Simulation summary

When C15 CaNi2 in Fd-3m (compare: unasked) is calculated with DFT-LDA, the V_0 (LDA) is 14.06 Å3/atom, the E_form calculated within the LDA is -0.238 eV atom⁻¹ and the maximum local magnetic moment (LDA) is 0.00 Bohr magnetons.
When ordered AlP0.25As0.75 in I-42m is calculated with DFT (PBE), the lowest optical phonon frequency at Γ (imaginary shown as negative) is 106.6 1/cm.
When LiAgIn2Te4 in I-4 is calculated with DFT (PBEsol), the formation energy is -0.40 eV atom⁻¹.
We ran DFT (PBEsol) on rutile-type RuO2 (-1% uniaxial deformation along [001]) and found that its c-axis resistivity scaling figure of merit (ρ_0λ) is 10.87 10⁻¹⁶ Ω m², its elastic strain energy is 1.339 meV/atom and its axial stress under uniaxial loading (tensile positive) is -4.001 GPa.
We ran revPBE on Ta2VWC2 in P3m1 and found that its mean atomic volume is 13.1 Å3/atom.
We ran HSE06 hybrid DFT on sulvanite Cu3VS4 and found that its computed band-gap energy is 2.03 eV. In the lab, it shows an optical gap of 1.3 eV (at an unstated temperature, by infrared absorption).
When FeSbO4 in P-421m is calculated with HSE06 hybrid DFT, the total magnetic moment per atom is 0.00 μB/atom.
When rock-salt CaS in Fm-3m (-2% uniaxial deformation along [001]) is calculated with DFT (PBEsol), the Poisson's ratio (Hill) is 0.228, the isotropic aggregate V_P is 6.728 km s⁻¹, the polycrystalline transverse sound velocity is 3.992 km s⁻¹ and the θ_D from the mean sound velocity is 469.7 K.
When IrTeBr in P63mc (compare: mixture) is calculated with RPBE, the volume V from the Hammer–Hansen–Nørskov functional (RPBE) is 35.47 Å3/atom and the E_form (GGA-RPBE) is -0.227 eV atom⁻¹.
We ran a calculation of effective masses (r²SCAN on HSE06's structure, without spin-orbit coupling) on NaAcS2 in R-3m and found that its lowest hole effective mass in any crystal direction is 1.48 m_0, its maximum eigenvalue of the hole effective-mass tensor is 1.97 m_0, its splitting between the top two valence bands at the VBM is 0.20 eV, its smallest r2SCAN-calculated vertical energy difference between the electron band and the next band near the CB edge is 2.04 eV and its minimum splitting between the top two valence bands near the VBM is 0.04 eV.
When TlSmS2 in R-3m is calculated with r²SCAN+rVV10, the ρ_calc is 6.46 g/cc and the energy above the convex hull of competing phases is -19 meV/atom.
When BN in Fmm2 (-1% biaxial strain in the (010) plane) is calculated with HSE06 hybrid DFT, the computed band-gap energy is 4.73 eV. When unstrained BN (hexagonal, P63/mmc) is measured, the band gap is 6.5 eV (approximate value).